DFT results

hexagonal Sn2 Sr1 in P6/mmm by r²SCAN → calculated band gap 0.00 eV
TiS2 in P-3m1 by HSE → calculated band gap 0.71 eV [observed: band gap 0.3 eV (give or take 0.1, an indirect gap, at an unstated temperature, by angle-resolved photoemission, on a nearly stoichiometric sample)]